DFT results

As measured, WZnBa2O6 (Fm-3m) has a = 8.122 Å (experimental value quoted from Iwakura et al.).
Q: What does revPBE+D3 give for cubic double perovskite WZnBa₂O₆?
A: The lattice constant a is 8.151 Å.

Q: What does PBEsol give for Sc6IrCo5 [Cmmm]?
A: The lattice constant a is 4.382 Å, the lattice constant b is 13.14 Å, the lattice constant c is 6.186 Å, the density is 7.055 g/cm³, the mean distance to the nearest neighbour is 2.661 Å and the shortest distance from Sc to its first shell of neighbours is 2.654 Å.

Task: estimate the r2SCAN result for Hf₂₉SrSi₁₈ [Cm, no. 8].
Answer: lattice constant a 13.56 Å, lattice constant b 13.72 Å and lattice constant c 9.610 Å

In experiments on SnO2 (P42/mnm), a = 4.74 Å.
Task: estimate the vdW-DF2 result for tetragonal rutile SnO₂.
Answer: lattice constant a 4.897 Å and lattice constant c 3.298 Å

Q: What does HSE06+D3 give for ScSb₃Se₄Te₂ [Cm, no. 8] (-3% uniaxial strain parallel to [010])?
A: The lattice constant a is 20.30 Å, the lattice constant b is 3.894 Å, the lattice constant c is 7.327 Å, the density is 5.654 g/cm³, the mean distance to the nearest neighbour is 2.708 Å and the shortest distance from Se to its first shell of neighbours is 2.641 Å.

As measured, S (C2/c) has a = 12.533, b = 10.275 Å (single crystal, 163 K, single-crystal X-ray diffraction, on the paper's own axes) and a density of 2.103 g/cm³ (S10, 163 K).
Task: estimate the rev-vdW-DF2 result for S [C2/c, no. 15].
Answer: lattice constant a 5.356 Å, lattice constant b 7.603 Å, lattice constant c 5.149 Å, density 2.206 g/cm³, mean distance to the nearest neighbour 1.987 Å and mean distance from S to its 2 nearest neighbours 2.106 Å

Task: estimate the HSE06 result for ZnCaSiGeN₄ [I4̄, no. 82] (+2% (001) biaxial strain).
Answer: lattice constant a 4.960 Å, lattice constant c 7.747 Å, density 4.569 g/cm³, mean distance to the nearest neighbour 1.895 Å, shortest distance from Zn to its first shell of neighbours 2.179 Å and longest distance from Zn to its first shell of neighbours 2.179 Å

Q: What does r2SCAN give for Al substituting for In (site 1 of 5) in In5GaP5As [Cm] (1 in 15)?
A: The lattice constant a is 15.33 Å, the lattice constant b is 4.112 Å, the lattice constant c is 9.838 Å, the mean distance from the doped site to its 4 nearest neighbours is 2.393 Å and the change in volume per atom is -1.317 %.

Task: estimate the r2SCAN result for NbW5Mo [Fmm2] (+2% biaxial strain in the (010) plane).
Answer: lattice constant a 3.241 Å, lattice constant b 4.424 Å, lattice constant c 32.20 Å, density 15.94 g/cm³, mean distance to the nearest neighbour 2.742 Å and shortest distance from W to its first shell of neighbours 2.742 Å

Q: What does PBEsol give for UCuBi2 [P4/nmm] (remark: not the ground state)?
A: The lattice constant a is 4.501 Å, the lattice constant c is 9.220 Å, the density is 12.79 g/cm³, the mean distance to the nearest neighbour is 2.949 Å and the shortest distance between two atoms is 2.762 Å.

Q: What does HSE06 give for Cd₂RbCsP₂ [P3̄m1, no. 164]?
A: The lattice constant a is 4.429 Å, the lattice constant c is 11.20 Å, the density is 4.409 g/cm³, the mean distance to the nearest neighbour is 2.967 Å and the shortest distance between two atoms is 2.557 Å.

Q: What does HSE06 give for Bi₂Al₃AgSe₂ [P4̄m2, no. 115] (pressure: 3 GPa)?
A: The lattice constant a is 4.218 Å, the lattice constant c is 12.07 Å, the density is 5.912 g/cm³, the mean distance to the nearest neighbour is 2.551 Å, the shortest distance from Al to its first shell of neighbours is 2.456 Å and the longest distance from Al to its first shell of neighbours is 2.658 Å.

Experiment gives SnF2 (C2/c) a = 13.353, b = 4.907, c = 13.786 Å (diffraction, on the paper's own axes).
Task: estimate the PBEsol result for α-SnF₂ [C2/c, no. 15].
Answer: lattice constant a 12.82 Å, lattice constant b 4.966 Å and lattice constant c 13.86 Å

Task: estimate the r2SCAN result for a Si(Ge) center in GaMo₄GeC₂ [P6̄m2, no. 187] (on 1 of 4 sublattice sites).
Answer: lattice constant a 3.101 Å, lattice constant c 12.70 Å, mean distance from the doped site to its 6 nearest neighbours 2.625 Å and change in volume per atom -0.458 %

Task: estimate the HSE06 result for a H(O) center (site 3 of 4) in Sr₂GeO₄ [P2₁/c, no. 14] (on 1 of 16 sublattice sites).
Answer: lattice constant a 5.865 Å, lattice constant b 7.201 Å, lattice constant c 11.24 Å, mean distance from the doped site to its nearest neighbour 1.815 Å and change in volume per atom 0.101 %

Q: What does HSE06 give for NaRb₂P [P6₃/mmc, no. 194]?
A: The lattice constant a is 5.295 Å, the lattice constant c is 11.26 Å, the density is 2.731 g/cm³, the mean distance to the nearest neighbour is 3.303 Å, the shortest distance from Rb to its first shell of neighbours is 3.549 Å and the longest distance from Rb to its first shell of neighbours is 3.828 Å.